DFT results

Q: What does DFT-PBEsol give for ScAlN2 in P-4m2 (at the lattice parameters of GaAlN2)?
A: The theoretical Eg is 1.83 eV.

Q: What does CHGNet 0.3.0 (machine-learned potential) give for CuAu-ordered GaAlAs2 in P-4m2?
A: The modulus of rigidity (Hill average) is 10.37 GPa, the Hill-averaged Young's modulus is 29.16 GPa, the C11 is 63.94 GPa, the C12 is 47.08 GPa, the C13 is 46.70 GPa and the C33 is 59.29 GPa.

Q: What does DFT-PBE give for HoNbBS in P63mc?
A: The bulk modulus K is 132 GPa.

Task: estimate the DFT-PBEsol result for BaPt2Al2 in P4/nmm.
Answer: mass per unit volume 9.44 g/cm^3 and N(EF) 0.55 per eV per atom

Task: estimate the DFT-r2SCAN result for perovskite KMgF3.
Answer: volume 12.5 A^3/atom
Experimentally, KMgF3 (Pm-3m) has a volume of 12.67 Å³/atom (diffraction).

Task: estimate the r2SCAN+U+rVV10 result for CrVI2Br2 in C2/c.
Answer: E_form -0.80 eV per atom

Task: estimate the DFT-r2SCAN result for NpCuPO in P4/nmm.
Answer: shear modulus 68.9 GPa

Q: What does DFT-PBE give for K4Pd2Sn9 in I4mm?
A: The volume is 35.7 A^3/atom.

Q: What does DFT-PBEsol give for TaW in P4/nmm?
A: The E_form is -0.08 eV per atom.

Task: estimate the DFT-PBEsol result for Li2AuSn in F-43m (remark: without LO-TO splitting).
Answer: top zone-centre optical mode 345 cm-1

Q: What does a learned potential, quasi-harmonic to first order, on a structure that the potential relaxed and DFT didn't give for Ir4Zn3Ge in Im-3m?
A: The coefficient of linear thermal expansion parallel to c at 300 K (machine learning force field) is 9.5 10⁻⁶/K.

Q: What does DFT-r2SCAN give for ScTiN2 in R-3m?
A: The E_form is -2.04 eV per atom.

Task: estimate the DFT-PBE result for GeSi3 in P3m1 (-2% biaxial strain in the (0001) plane).
Answer: E_strained − E_unstrained 11.39 meV per atom and average in-plane stress (tensile positive) -4.405 GPa

Task: estimate the PET-OMat-S (machine-learned potential) result for Pb3C2Ge in P3m1.
Answer: modulus of rigidity (Hill average) 18.73 GPa, Hill-averaged Young's modulus 50.29 GPa, C11 78.12 GPa, C12 31.20 GPa, C13 46.30 GPa and C33 77.26 GPa

Task: estimate the r2SCAN+U result for Sr2FeSnO6 in R-3.
Answer: maximum local moment m_max 3.59 Bohr magnetons, μ_0M_s 0.38 T, unsigned degree of spin polarisation at EF 100 % and energy of the lowest non-ferromagnetic order relative to the ferromagnetic state 37 meV per magnetic atom

Q: What does DFT-PBEsol give for LuPO3 in R-3c?
A: The volume is 12.7 A^3/atom.

Q: What does DFT-r2SCAN give for Na2Th2P3F in R3m?
A: The high-frequency dielectric constant is 7.78, the minimum optical phonon frequency at q = 0 is 43 cm-1, the highest phonon frequency at Γ with the non-analytical term correction is 398 cm-1, the lowest polar transverse optical phonon frequency ωTO is 43 cm-1 and the static birefringence is 3.18.

Task: estimate the the learned potential PET-OMATPES, at its own relaxed structure and not DFT's result for Cu2Co2O5 in C2/m.
Answer: equilibrium volume predicted by a machine-learned interatomic potential 11.92 A^3/atom, MLFF-predicted E_form after MLFF relaxation -0.954 eV per atom and ML-potential decomposition energy (negative if stable, all structures relaxed with the same potential) 112 meV per atom

Task: estimate the DFT-r2SCAN result for MnZnSi2As4 in I-4.
Answer: maximum local moment m_max 4.15 Bohr magnetons, μ_0M_s 0.00 T and energy of the lowest non-ferromagnetic order relative to the ferromagnetic state -14.4 meV per magnetic atom

Task: estimate the DFT-PBE result for Mg4OTe3 in P-43m.
Answer: mass per unit volume 2.47 g/cm^3, energy above the lowest-energy combination of other phases 192 meV per atom and cohesive energy (E_coh) 3.19 eV per atom

Task: estimate the r2SCAN+U+rVV10 result for Ca2MoCl6 in Pmma.
Answer: magnetic moment per atom 0.00 μ_B/atom

Q: What does HSE06@PBE give for Sn3GeSi2N8 in Pm (-1% [001] uniaxial strain)?
A: The theoretical Eg (direct) is 2.341 eV.

Q: What does r2SCAN+rVV10 give for KTlCl2 in P4/mmm?
A: The mass per unit volume is 4.16 g/cm^3, the energy above the lowest-energy combination of other phases is 19 meV per atom and the cohesive energy (E_coh) is 3.21 eV per atom.

Task: estimate the DFT-r2SCAN result for Ba2Au in Pnma.
Answer: magnetic moment per atom 0.00 μ_B/atom

Task: estimate the DFT-r2SCAN result for layered perovskite NaYTiO4 in P-421m.
Answer: theoretical Eg 3.03 eV

Task: estimate the DFT-r2SCAN result for NaTcO4 in I-42m.
Answer: theoretical minimum direct energy gap 3.19 eV

Task: estimate the r2SCAN with spin-orbit coupling result for lucabindiite (KAs4O6Cl).
Answer: electronic band gap Eg at the r²SCAN+SOC level 3.91 eV

Q: What does DFT-r2SCAN give for wakefieldite (YVO4)?
A: The mass per unit volume is 4.24 g/cm^3, the energy above the lowest-energy combination of other phases is -200 meV per atom and the cohesive energy (E_coh) is 6.65 eV per atom.
In the lab, YVO4 (I41/amd) shows a density of 4.25 g/cm³ (zircon, calculated from X-ray cell).

Q: What does DFT-PBE give for AlWMoNi in F-43m?
A: The volume is 14.5 A^3/atom.

Q: What does r2SCAN+rVV10 give for KF3 in Pnnm?
A: The magnetic moment per atom is 0.00 μ_B/atom.

Task: estimate the r2SCAN fit to orders, Monte Carlo result for orthorhombic LaCrO3 (transition: Néel).
Answer: Néel temperature TN from a fit to the energies of magnetic orderings 207 K
As measured, it has a Néel temperature of 282 K (Cr sublattice ordering).

Task: estimate the DFT-HSE06 result for Hg6S3F2 in Fmm2.
Answer: theoretical minimum direct energy gap 2.17 eV